- InGaN2 in I-42d, interstitial N: r2SCAN with HSE06 band edges (remark: further charges may be stable) transition level below conduction band (+3/+2) 1.45 eV, transition level above valence band (+2/+1) 0.57 eV, transition level below conduction band (+2/+1) 0.93 eV
- SrZr3O4F6 in Fm-3m, at 300 K: r²SCAN cubic forces at classical thermal displacements percent of harmonic 13, four phonon percent of heat carrying phonons scattering 9, tunnelling percent of conductivity 17
- 2H-molybdenum disulfide: r2SCAN+rVV10 bulk modulus 58 GPa; vs measured: bulk modulus = 53.4 GPa (powder, energy-dispersive synchrotron XRD in a diamond anvil cell)
- (110)-oriented Hf$_{2}$Zn surface in I4/mmm: r²SCAN work function 4.3 eV
- Li2HfO3 in C2/c, Al on Hf's site: r2SCAN with HSE06 band edges zero phonon line (electron capture at charge 0) 4.48 eV, relaxation energy (electron capture at charge 0) 1.88 eV, mean phonon energy (electron capture at charge 0) 60 meV, lower bound on the Huang Rhys factor (electron capture at charge 0) 31.3, classical barrier to nonradiative capture (electron capture at charge 0) 0.90 eV, emission peak if radiative (electron capture at charge 0) 2.61 eV
- Rh$_{4}$PtSi$_{2}$ in R$\bar{3}$m: r²SCAN density 10.96 g/cm³, mean distance to the nearest neighbour 2.444 Å, lattice constant a 4.017 Å, lattice constant c 21.56 Å, mean distance from the Pt site to its 8 nearest neighbours 2.680 Å
- Na$_{3}$Pu$_{3}$SnSe$_{8}$ in R$\bar{3}$m: r2SCAN+rVV10 nearest neighbours (Sn–Se) 2.77 Å, nearest neighbours (Pu–Se) 2.90 Å, nearest neighbours (Na–Se) 3.00 Å
- TaNbWMo in I4/mmm, -1.5% biaxial strain in the (001) plane, other dimensions held: HSE lowest optical phonon at the zone centre (negative if imaginary) 121.6 cm⁻¹
- BaGaAlTe$_{4}$ in P4/nbm, at 600 K: r2SCAN+rVV10 frequency below which heat is carried in 100 nm grains (50%) 33 cm-1, frequency below which heat is carried in 100 nm grains (90%) 90 cm-1
- CaF2-type PtGa$_{2}$: r²SCAN formation energy -0.6 eV/atom
- CoTiO3 in R-3: GGA-PBEsol (remark: in its own antiferromagnetic order) net magnetic moment 0.0 μB/atom
- MnVF$_{4}$ in P2$_{1}$/c: r2SCAN+U quadrupole coupling size (V) 1.48 MHz, highest NQR line (V) 0.310 MHz
- Hf2PtCu3 in P4mm: r²SCAN elastic constant (C11) 198 GPa, elastic constant (C12) 152 GPa, elastic constant (C13) 118 GPa, elastic constant (C33) 291 GPa, elastic constant (C44) 60.9 GPa, elastic constant (C66) 121 GPa
- HoY$_{3}$N$_{4}$ in Pm$\bar{3}$m: r²SCAN density 6.95 g/cm³, energy above competing phases 1 meV/atom
- K$_{2}$TlNpCl$_{6}$ in P2$_{1}$/c: r2SCAN+U energy above hull 37 meV/atom, density 3.70 g/cm³
- BaCaBe$_{4}$N$_{4}$ in P4/nbm: r²SCAN shear modulus 69 GPa, Young's modulus 172 GPa
- (110)-oriented Tl$_{2}$Pb$_{2}$Se$_{3}$ surface in C2/m, 4.1 Å film: GGA-PBEsol surface energy 0.3 J/m2
- CaCu$_{2}$In$_{2}$ in C2/m: r²SCAN calculated band gap 0.0 eV
- Td-WTe$_{2}$(001) deposited on orthorhombic Ca$_{2}$Si(100): r2SCAN+rVV10 (remark: this method failed a lab check: work of separation) work of separation 0.70 J/m²
- TaPt2S3Se3 in P3m1: optB88-vdW (remark: doubtful: it includes the strain energy of another functional's geometry) formation energy -0.6 eV/atom
- Fm-3m Li2Te(111) on F-43m AlP(110): r2SCAN+rVV10 work of separation 0.473 J/m², shortest distance across 2.38 Å, interface dipole -1.63 eV
- Sm3MnGaS7 in P63: r²SCAN quadrupole coupling size (Ga) 2.23 MHz, highest NQR line (Ga) 1.12 MHz
- BiMgMn$_{2}$O$_{6}$ in R3: HSE calculated band gap 0.0 eV
- W$_{2}$Al$_{4}$Si in C2/m: G0W0@HSE06 with spin-orbit coupling inversion energy by G0W0 (negative if inverted) 0.20 eV, margin of the class by G0W0 0.20 eV, lasting inversion energy by G0W0 0.20 eV